Formula	Space group	System	Functional	Remark	Result	lab value
monoclinic KPrSiS₄	P2₁	-	r²SCAN+rVV10	-	shear modulus of elasticity 15.7 GPa; tensile modulus 39.3 GPa; lateral contraction ratio ν 0.25; theoretical density 3.17 g/cm3; bulk modulus B 25.9 GPa; universal anisotropy 0.68	KPrSiS4 (monoclinic): density 3.161 g/cm³ (single crystal, X-ray density)
monoclinic C₆H₆IKO₄S	P2₁/c	-	r²SCAN+rVV10	-	exfoliation energy 14.7 meV/Å^2; E_exfoliation 14 meV/atom; single-layer ionization energy (IE) 5.42 eV	-
monoclinic HfO₂	P2₁/c	nitrogen–sulfur defect pair (Nᵢ–S_O)	DFT-r2SCAN	S_O–N_i(-3) may not be converged; S_O–N_i can rearrange into a lower defect; a level of S_O–N_i may be missing	metastable (3-/2-) level relative to the valence band maximum 2.75 eV	-
orthorhombic Mg₂Pt₃Al₉ intermetallic	Cmcm	-	DFT-r2SCAN	-	unscreened Drude plasma energy 3.29 eV; unscreened plasma energy (minimum over polarisation directions) 2.60 eV; ħω of the lowest plasmon 16.58 eV; percentage of solar radiation absorbed by an opaque slab 40 %; visible light transmittance of a 10 nm film 14 %; hyperbolic bandwidth 0.00 eV	-
K4Pb9	P21/m	-	DFT-r2SCAN	-	⟨q_Bader⟩(K) 0.77 e; ⟨q_Bader⟩(Pb) -0.34 e	-
trigonal lanthanum lutetium oxide (LaLuO₃)	P3m1	under 3 GPa	DFT-PBEsol	-	theoretical direct band gap 4.332 eV	LaLuO3 (Pnma): optical gap 5.6 eV (at an unstated temperature, on a single crystal)
franklinite (ZnFe₂O₄)	-	-	r²SCAN+U	-	mean local plus induced spin moment per Fe atom 5 μ_B	-
monoclinic BiHg₄Se₂Cl₅	P2₁/c	-	r²SCAN+rVV10	-	n-type DOS effective mass 0.64 m0; effective density of states in the conduction band at 300 K 1.3e+19 cm^-3; energy separation between the two lowest conduction bands 0.22 eV; effective mass of a hole (m*h) 1.4 m0; hole DOS effective mass 2.0 m0; hole effective density of states (Nv) at 300 K 7.3e+19 cm^-3	-
cubic ZrCoRhGa intermetallic	F4̄3m	-	DFT-r2SCAN	-	net spin moment 0.0 Bohr magnetons per atom	-
Heusler Ni₂NbGa	-	-	r²SCAN+D3	-	ΔHf -0.4 eV per atom	-
alpha-FeP₄	P2₁/c	-	DFT-HSE06	-	theoretical direct band gap 2.14 eV	band gap 0.32 eV (monoclinic, 300 K, thermal gap, twice the resistivity activation energy, resistivity vs temperature)
Sn4Sb2AsSe	Fmm2	-	r²SCAN+rVV10	-	theoretical band-gap energy 0.0 eV	-